Task: estimate the r2SCAN result for Pd7SbTe2 [I4/mmm].
Answer: computed E_g 0.00 eV

Task: estimate the r2SCAN result for AcB2O4Br [P-1].
Answer: computed E_g 5.28 eV

Task: estimate the r2SCAN result for AlDy [Pm-3m] (remark: 4f levels left out).
Answer: computed E_g 0.00 eV

Task: estimate the HSE06 result for PaOSI [R3m].
Answer: computed E_g 1.68 eV

Q: What does HSE06 give for Tl3Ce2USe6 [C2/m]?
A: The computed E_g is 1.54 eV.

Q: What does r2SCAN give for SnCuYSe3 [P21/m]?
A: The computed E_g is 1.37 eV.

Q: What does HSE06 give for C12H10Cl2N2Zn [P-1]?
A: The computed E_g is 2.84 eV.

Q: What does HSE06 give for monoclinic VInO4 [C2/m]?
A: The computed E_g is 4.53 eV.

Q: What does HSE06 give for As2O2Cl6 [P21/c]?
A: The computed E_g is 4.08 eV.

Q: What does HSE06 give for La2ThS5 [Pnma]?
A: The computed E_g is 2.26 eV.

Q: What does HSE06 give for Al3In4P4As3 [R3m] (at 1.5 GPa)?
A: The computed E_g is 1.69 eV.

Task: estimate the HSE06 result for Ti3ScSrK3O10 [Pm].
Answer: computed E_g 4.98 eV

Task: estimate the r2SCAN result for Sn2Hf3O10 [R-3m] (on the lattice of Hf3Ti2O10).
Answer: computed E_g 3.69 eV

Q: What does G0W0 from r2SCAN, plus r2SCAN's shift by spin-orbit coupling give for rock-salt RbI [Fm-3m] (on the r2SCAN+rVV10 structure)?
A: The computed E_g is 6.20 eV.
In experiments on it, the band gap is 6.1 eV (rocksalt).

Q: What does HSE06 give for CdZnSi2As4 [I-42m]?
A: The computed E_g is 0.56 eV.

Q: What does HSE06 give for NiHfSi [P63mc]?
A: The computed E_g is 0.00 eV.